When VCr2Si (P4_2/mmc, no. 131) is calculated with r2SCAN meta-GGA, the interband ε2 (3 eV) is 24 and the interband ε2 (5 eV) is 8.0.
We ran r2SCAN+D3(BJ)-ATM on Ba substituting for Sr in SrTiVO5 (C2/c) (1 in 4) (remark: doubtful: the cells may differ in a second way, such as a distortion that only some of them made, so their differences needn't come from the stated change) and found that its density of states within about 0.4 eV of the Fermi level is 0.182 states/eV per atom, its spin polarisation near the Fermi level is 92.73 % and its largest spin moment on one atom is 1.028 μB.
When zircon-type thorium(IV) silicate is calculated with r2SCAN meta-GGA, the energy above hull is 0.0 meV/atom, the cohesive energy is 7.29 eV/atom, the density is 6.65 g/cm³ and the formation energy with spin-orbit coupling is -3.627 eV/atom. Measurements on ThSiO4 (I41/amd) find a density of 6.7 g/cm³ (tetragonal, 298 K) and a formation enthalpy of -2144 kJ/mol (powder, 298 K, oxide melt solution calorimetry).
When Pt2Ge3 (R-3c, no. 167) is calculated with r2SCAN meta-GGA, the colour CIELAB (L*) is 80, the colour CIELAB (a*) is -3, the colour CIELAB (b*) is 5 and the colour CIELAB (C*) is 6.